{"formula": "SiO2 (α quartz, P3121, Z = 3, 298 K)", "source": "experimental", "unit cell volume [Å³]": 112.1}
{"formula": "Ba4Si3Br2 (P21/c, 36 atoms per cell, diffraction)", "source": "experimental", "unit cell volume [Å³]": 1146}
{"formula": "Co3Pt (Pm-3m, 4 atoms per cell)", "source": "experimental", "unit cell volume [Å³]": 49.19}
{"formula": "BaYb2Si3O10 (P21/m, 32 atoms per cell, diffraction)", "source": "experimental", "unit cell volume [Å³]": 424.2}
{"formula": "RbAmO2CO3 (hexagonal, P63/mmc, 16 atoms per cell, single crystal)", "source": "experimental", "unit cell volume [Å³]": 237.5}
{"formula": "PrGaGe (LaPtSi-type tetragonal, I41md, Z = 4, 300 K, powder XRD)", "source": "experimental", "unit cell volume [Å³]": 263.5}
{"formula": "MoSi2 (CrSi2 type, P6222, Z = 3, low-temperature phase)", "source": "experimental", "unit cell volume [Å³]": 120.5}
{"formula": "C18H12AuS12 (P-1, 43 atoms per cell, 9 K, diffraction)", "source": "experimental", "unit cell volume [Å³]": 546.7}